Simulation summary

With HSE06, we obtain for PbCdSnTe$_3$ (space group P3m1) ((0001) biaxial strain, ε = +2.4%) a calculated smallest direct gap of 0.890 eV.
Calculations on RbKPdBr$_4$ (space group Pmmm) (at p = 6 GPa) with vdW-DF2 yield a calculated smallest direct gap of 0.607 eV.
With HSE06, we obtain for Mg$_2$SnGeN$_4$ (space group Pmn2$_1$) (-1% [100] uniaxial strain) a calculated smallest direct gap of 2.803 eV, an energy relative to the unstrained cell of 1.033 meV/atom and a uniaxial stress, positive in tension of -2.618 GPa.
Calculations on Pb$_2$CoNbO$_6$ (space group Fm$\bar{3}$m) with M06-SX yield a calculated smallest direct gap of 3.355 eV.
Calculations on Ga$_3$AlN$_4$ (space group P3m1) (uniaxial [0001] strain of +1.6%, laterally clamped) with HSE06@PBE yield a calculated smallest direct gap of 3.388 eV. In the lab, Ga3AlN4 (alloy, P63mc) shows a band gap of 3.95 eV (film, 106 nm, 300 K, spectroscopic ellipsometry).
Calculations on the (110) surface of Pb2Ti3O8 (space group C2/m) (16.0 Å film) with HISS yield a calculated smallest direct gap of 4.246 eV.
With r²SCAN+D3(BJ)-ATM, we obtain for Lu2InGaN4 (space group Amm2) a calculated smallest direct gap of 1.771 eV.
Calculations on NaGeN (space group P63mc) with PBEsol yield a calculated smallest direct gap of 2.001 eV.
With HISS, we obtain for geikielite (MgTiO3) (space group R-3) (+3% biaxial strain in the (11-20) plane) a calculated smallest direct gap of 5.926 eV. In the lab, unstrained MgTiO3 (geikielite, R-3) shows a band gap of 3.7 eV.
With PBEsol+D3(BJ), we obtain for Mg$_4$SeTe$_3$(11$\bar{2}$0) (space group R3m) (11.2 Å thick) a calculated smallest direct gap of 2.503 eV.
With PBEsol+D3, we obtain for C3BrN (space group P21/m) (at 8 GPa) a calculated smallest direct gap of 2.071 eV.
With PBEsol+D3(BJ), we obtain for Li$_2$AgPO$_4$ (space group I$\bar{4}$2m) a calculated smallest direct gap of 3.188 eV.
With HISS, we obtain for PbHg$_3$S$_4$ (space group P$\bar{4}$3m) a calculated smallest direct gap of 2.295 eV and a hole mass (harmonic mean over directions) of 1.259 m_e.
With r²SCAN+D3(BJ), we obtain for 18R-SnSe2 (space group R-3m) (at 2 GPa) a calculated smallest direct gap of 1.102 eV. When SnSe2 (phase not stated) is measured, the smallest direct gap is 1.97 eV (single crystal, 77 K, allowed direct transitions, n-type, optical absorption).
With TASK, we obtain for Pb$_3$Be$_3$S$_2$Se$_4$ (space group Cm) (uniaxial [010] strain of +1.5%, laterally clamped) a calculated smallest direct gap of 2.482 eV.
Calculations on Na$_2$HgBr$_2$I$_2$ (space group P1) (same cell size and shape as Ag$_2$HgBr$_2$I$_2$) with TM yield a calculated smallest direct gap of 2.393 eV.